DFT results

crystal  space group  system  theory  remark  result  lab value
cubic WSI  F4̄3m  -  HSE06+D3  -  net magnetic moment 0.00 μB per atom  -
hcp La  P6₃/mmc  -  r2SCAN  -  volume 37.9 Å³ per atom  La (Fm-3m): volume 37.13 Å³/atom (diffraction)
CuInSe2 with 30% CuGaSe2, doped with 10^17 cm⁻³ Zn, grown at 350 °C with anion share 1 and copper share 0.8  -  -  VASP (PBEsol)  in holes, at the solubility limit  log10 of the doping limit per cm³ 20.75  -
NiAs-type CrSe  P63/mmc  -  r2SCAN  -  net magnetic moment 2.00 μB per atom  -
tetragonal InSc₂N₃  I4/mmm  -  PBEsol  -  volume 11.6 Å³ per atom  -
fcc Ir  Fm3̄m  +3% biaxial strain in the (001) plane  optB86b-vdW  -  density of states within about 0.2 eV of the Fermi level 1.022 states/eV per atom; mean Fermi velocity 7.227 10⁵ m/s; Drude plasma energy (mean over directions) 10.11 eV; Drude plasma energy (in the basal plane) 10.23 eV; Drude plasma energy (along c) 9.866 eV; resistivity times mean free path, ρλ (mean over directions) 3.791 10⁻¹⁶ Ω m²  Ir (Fm-3m): product of resistivity and mean free path 3.8 10⁻¹⁶ Ω m² (film, 295 K, by Fuchs' model, Fuchs-Sondheimer fit of resistivity against thickness)
L11 CuPt  -  at 10 GPa  PBEsol  -  volume 12.9 Å³ per atom  -
GaSbO4  P2/c  no spin  r2SCAN+rVV10  -  formation energy -1.86 eV per atom  -
Janus SnSSe  -  atomically thin sheet, 3 layers  PBE+D3(BJ)  -  cleavage energy 0.36 J/m²  -
cubic Na₂KSb  Fm3̄m  -  GW (G0W0 from PBE)  -  calculated band gap 1.59 eV  band gap 1.0 eV
hexagonal CrTiB  P6̄2m  -  r2SCAN  -  density 5.51 g/cm³; energy above competing phases 157 meV/atom; cohesive energy 5.23 eV/atom; states at Fermi level 0.57 per eV per atom  -
hexagonal Au₂Ba₂GeSi  P6̄m2  -  linear response in PBEsol  -  electron-phonon coupling λ 0.92  -